Ba2CuScO4 (P4/mmm); r2SCAN meta-GGA; bulk modulus: 97 GPa
YNiSi3 (Cmmm), wavelength: 200, thickness: 10; r²SCAN, for the best-conducting or the mean polarisation (remark: above a zero of ε1 at 1.17 eV that is too damped to count); energy of the lowest plasmon for the best-conducting or the mean polarisation: 17.36 eV
LiBaP3O9 (R3); r2SCAN meta-GGA; magnetic moment: 0.00 μB/atom
CaMn2SnBi (P3m1); r2SCAN meta-GGA; formation energy: -0.28 eV/atom
cubic diamond (carbon), at p = 8 GPa; PET-OMat-S (machine-learned potential); volume: 5.6 Å³/atom [experiment: C (Fd-3m) at ambient pressure: volume = 5.67 Å³/atom (303 K, diffraction)]
HfSnC2 (P-4m2); GGA-PBEsol; lowest optical phonon at the zone centre (negative if imaginary): 119.0 cm⁻¹; mean lattice thermal conductivity at 300 K: 60.58 W/(m K); lattice thermal conductivity across the c axis at 300 K: 68.07 W/(m K); lattice thermal conductivity along the c axis at 300 K: 45.61 W/(m K); mean lattice thermal conductivity at 300 K with a single isotope of each element: 69.95 W/(m K)
cesium niobate (CsNbO3) (I4/mmm), (110) face; r²SCAN+rVV10; surface ionization energy: 3.44 eV
Co3Pt4Ga (P4/mmm); r2SCAN meta-GGA; density: 15.53 g/cm³; energy above competing phases: 38 meV/atom; cohesive energy: 5.23 eV/atom; states at Fermi level: 0.67 per eV per atom
Nb8MoC8 (P-31m), wavelength: 633, thickness: 10; PBEsol, for the best-conducting or the mean polarisation (remark: above a zero of ε1 at 2.77 eV that is too damped to count); energy of the lowest plasmon for the best-conducting or the mean polarisation: 22.90 eV
CdIn2Te4 (I-42m); r²SCAN+rVV10; calculated Kane energy of the transition across the least direct gap: 4.64 eV; calculated height of the onset of absorption above the band gap: 0.16 eV
barium chloride (BaCl2) (Fm-3m); r²SCAN+U; density: 3.60 g/cm³; energy above competing phases: 465 meV/atom [experiment: BaCl2 (Pnma): density = 3.9 g/cm³ (298 K)]
Ni2TlP2 (I4/mmm); r²SCAN+rVV10; density: 7.16 g/cm³; energy above competing phases: 133 meV/atom; cohesive energy: 4.12 eV/atom; states at Fermi level: 0.44 per eV per atom
ScZr3Co4 (Im-3m); r2SCAN meta-GGA; density: 7.06 g/cm³; energy above competing phases: -1 meV/atom; cohesive energy: 5.34 eV/atom; states at Fermi level: 0.48 per eV per atom
Ni3Sn-type La3Al (P63/mmc); r2SCAN meta-GGA; volume: 30.9 Å³/atom
zinc-blende BeSe (F-43m); HSE06@PBE; calculated smallest direct gap: 5.449 eV [experiment: smallest direct gap = 5.5 eV (zincblende, direct gap at zone centre)]
delafossite CuLaO2; r2SCAN meta-GGA (remark: doubtful); hole mass (harmonic mean over directions): 2.032 m_e